D022 VPt3 (I4/mmm): theory against experiment

Formation energy: lab: -110 kJ/mol, or -0.284 eV/atom (formation enthalpy, direct synthesis calorimetry at 1473 K) | calculated: r2SCAN+rVV10 -0.513 eV/atom; MACE-MPA-0 (machine-learned potential) -0.456 eV/atom; DFT (LDA) -0.475 eV/atom; SCAN+rVV10 -0.625 eV/atom; r2SCAN+rVV10, corrected for spin-orbit coupling -0.503 eV/atom; revPBE -0.464 eV/atom; revPBE+D3 -0.466 eV/atom; hybrid DFT (HSE06) -0.619 eV/atom; BLYP -0.452 eV/atom; PBE+D3 -0.464 eV/atom; DFT (r2SCAN) -0.519 eV/atom; DFT (PBEsol) -0.474 eV/atom; the RPA on formation and cohesion (on r2SCAN's orbitals) -0.501 eV/atom; revTPSS -0.47 eV/atom
Volume: lab: 14.36 Å³/atom (diffraction) | calculated: DFT (PBEsol) 14.4 Å³/atom; SOGGA11 14.74 Å³/atom; hybrid DFT (HSE06) 14.86 Å³/atom; r2SCAN+D3(BJ) 14.51 Å³/atom; DFT (PBE) 14.97 Å³/atom; PET-OMat-S (machine-learned potential) 14.93 Å³/atom; r2SCAN+D3 14.52 Å³/atom; optB88-vdW 15.02 Å³/atom; DFT (r2SCAN) 14.74 Å³/atom; PET-OMat (a learned potential that was trained on PBE), at its own relaxed structure and not DFT's 14.93 Å³/atom; rVV10 15.44 Å³/atom; RPBE 15.26 Å³/atom; vdW-DF2 16.44 Å³/atom; PBE0 14.86 Å³/atom
Lattice constant c: lab: 7.824 Å (diffraction); 7.796 Å (diffraction) | calculated: r2SCANh 7.94 Å; hybrid DFT (HSE06) 7.886 Å; DFT (PBEsol) 7.812 Å; DFT (r2SCAN) 7.904 Å; DFT (LDA) 7.743 Å; revPBE 7.964 Å; PBE0 7.896 Å; BEEF-vdW 7.982 Å; DFT (PBE) 7.919 Å; vdW-DF2 8.204 Å; LAK 8.042 Å; RPBE 7.98 Å; r2SCAN+D4 7.888 Å; HSEsol 7.813 Å
Lattice constant a: lab: 3.861 Å (diffraction); 3.846 Å; 3.839 Å (diffraction); 3.86 Å (TiAl3 type (DO22)) | calculated: DFT (PBEsol) 3.84 Å; DFT (PBE) 3.887 Å; MS2 3.832 Å; DFT (LDA) 3.818 Å; SCAN 3.826 Å; BEEF-vdW 3.908 Å; AM05 3.835 Å; RPBE 3.912 Å; BLYP 3.957 Å; rVV10 3.927 Å; r2SCAN+D3 3.843 Å; hybrid DFT (HSE06) 3.885 Å; PBE0 3.88 Å; DFT (r2SCAN) 3.861 Å
Net moment: lab: 0.025 μB (saturation moment per atom, 4.2 K, high-field magnetization to 150 kOe) | calculated: DFT (PBEsol) 0.116 μB/atom; r2SCAN+D3(BJ) 0.255 μB/atom; PBE0 0.28 μB/atom; OFR2 0.223 μB/atom; DFT (PBE) 0.141 μB/atom; hybrid DFT (HSE06) 0.304 μB/atom; WC 0.132 μB/atom; optPBE-vdW 0.169 μB/atom; TM 0.184 μB/atom; LDA+SOC 0.068 μB/atom; DFT (r2SCAN) 0.248 μB/atom; DFT (LDA) 0.023 μB/atom; SOGGA11 0 μB/atom; r2SCAN+SOC 0.269 μB/atom